Simulation summary

- Y₂Rh₂In (Immm), (011) facet, terminated by a half-occupied layer of In over Rh: r2SCAN directionally averaged tensile surface stress 1.4 N/m
- U₂SnS₆ (C2/m): r2SCAN+rVV10 magnetization M 0.00 μB per atom
- γ-TiCu (P4/nmm): r2SCAN elastic tensor component C11 199 GPa, elastic tensor component C12 115 GPa, elastic tensor component C13 116 GPa, elastic tensor component C33 210 GPa, elastic tensor component C44 87.0 GPa, elastic tensor component C66 95.7 GPa
- B2 RuAl (Pm-3m): PET-OMAD-S (machine-learned potential) atomic volume 13.2 A^3/atom [experimental value: volume = 13.39 Å³/atom (diffraction)]
- Tl2WF6 (P21/c): HSE06 maximum magnitude of the atomic-sphere moment μ(W) 0.92 μB
- alpha-molybdenum disilicide (I4/mmm), (101) facet, terminated by Si over Mo: r2SCAN directionally averaged tensile surface stress 0.4 N/m
- Mn₂SnF₆ (P3̄1m): r2SCAN+U magnetization M 0.00 μB per atom
- AlV₃O₉ (C2/c), Cl dopant on an O site (Cl_O), Wyckoff position 8f (0.17, 0.04, 0.85): r2SCAN with HSE06 band edges (remark: further charges may be stable) no. of unpaired electrons for defect charge +1 0.00, no. of unpaired electrons for defect charge 0 1
- Li2Mg2PdPtSn2 (P-4m2): r2SCAN atomic volume 16.8 A^3/atom
- Ti3FeIr2Ga2Al (Amm2): r2SCAN Ti-3d N(EF) per eV per Ti atom 0.40, Fe-3d N(EF) per eV per Fe atom 0.36, Ir-5d N(EF) per eV per Ir atom 0.14, Ga-4s N(EF) per eV per Ga atom 0.012, Ga-4p N(EF) per eV per Ga atom 0.19, Al-3p N(EF) per eV per Al atom 0.21
- YRh₂B (Cmcm): r2SCAN Y-4d N(EF) per eV per Y atom 0.27, Rh-4d N(EF) per eV per Rh atom 0.23, B-2p N(EF) per eV per B atom 0.19
- V₂O₃(OH)₃ (P1̄): r2SCAN+U shifted to the HSE06 gap calculated energy difference ΔE (absorption onset minus band gap) 0.09 eV, photon energy hν at the 10 per micron onset of direct absorption 1.81 eV
- Li₂MnSnO₄ (I4̄m2): r2SCAN + SOC MCA constant 0.12 MJ/m³, E_MCA 0.063 meV per magnetic atom
- LaMnInSe₃ (Cmcm): r2SCAN+rVV10 density of states effective mass for electrons 6.5 m_e, effective conduction band density of states (300 K) 4.1e+20 cm^-3, E(next same-spin CB) − E(lowest CB) 0.00 eV, effective hole mass 0.89 m_e, hole DOS effective mass 1.7 m_e, valence-band effective DOS at room temperature 5.6e+19 cm^-3
- K2CuCl3 (Pnma): r2SCAN+rVV10 max. phonon frequency 245 1/cm, highest Γ-point LO phonon wavenumber 245 1/cm, centroid of the phonon DOS 132 1/cm, Debye temperature from the mean lattice vibrational frequency 254 K, largest frequency gap in the phonon band structure 0 1/cm, vibrational zero-point energy 24.6 meV atom⁻¹
- NiPd₅B (Cm), double counting: fixed, bands: pbesol, kelvin: 600: PBEsol+DMFT at 600 K with a fixed double counting magnetic-ion contribution to the states at the poorer edge of the DMFT gap (0 if there is no gap or a wide band sets it) 0.00 %
- LiCa₂C₃H (P4/mbm), B dopant on a C site (BC), Wyckoff 2d, x = 0, y = 0.5, z = 0: HSE06 (remark: further charges may be stable) (0/1-) defect level above the top of the valence band 0.00 eV, (0/1-) defect level below the bottom of the conduction band 2.00 eV
- Al₂VCl₈ (C2/c): r2SCAN+U+rVV10 hole effective mass along b 24 m_e
- ordered ScIn₀.₅Ga₀.₅ (Pmma): r2SCAN principal EFG component Vzz at the In site -1.52 ×10²¹ V/m², asymmetry parameter of the electric field gradient at In 0.10, abs(CQ) for In 28.4 MHz, highest nuclear quadrupole resonance frequency of indium 4.74 MHz, principal EFG component Vzz at the Ga site -1.52 ×10²¹ V/m², asymmetry parameter of the electric field gradient at Ga 0.64
- Ca₂GaAlO₅ (Ima2): r2SCAN max. phonon frequency 780 1/cm, centroid of the phonon DOS 371 1/cm, Debye temperature from the mean lattice vibrational frequency 711 K, largest frequency gap in the phonon band structure 9 1/cm, vibrational zero-point energy 68.9 meV atom⁻¹, isochoric specific heat capacity (298 K) 0.660 kJ/(kg K)
- n = 2 Ruddlesden–Popper Sr₃Ti₂O₇, Nb dopant on a Ti site (NbTi): DD-RSH-CAM ZPL energy for hole capture by the 0 charge state 4.18 eV, mean phonon energy of the q → q + 1 hole-capture transition with q = 0 94 meV, free-to-bound emission peak (radiative hole capture, initial q = 0) 3.48 eV
- RbKTlCl₃ (P2₁/m): r2SCAN+rVV10 Bader volume averaged over Rb sites 27.9 Å³, Bader volume averaged over K sites 21.6 Å³, Bader volume averaged over Tl sites 33.8 Å³, Bader volume averaged over Cl sites 35.7 Å³
- TbS₂ (terbium disulfide) (P4/nmm): r2SCAN unscreened free-electron (Drude) plasma energy 5.41 eV, lowest of the three principal unscreened plasma energies 0.20 eV, lowest volume plasmon energy Ep 2.52 eV, above-plasmon transparency window width 0.00 eV, −Re(ε)/Im(ε) at a wavelength of 633 nm 0.18, solar absorptance at zero transmittance 46 %
- La₃BO₃N₂ (Pnma), p-type transport: HSE06 + SOC thermoelectric power at 600 K and a carrier density of 1e+18 cm⁻³ 649 uV/K, thermoelectric power at 600 K and a carrier density of 1e+19 cm⁻³ 451 uV/K, thermoelectric power at 600 K and a carrier density of 1e+20 cm⁻³ 259 uV/K, thermoelectric power at 600 K and a carrier density of 1e+21 cm⁻³ 95 uV/K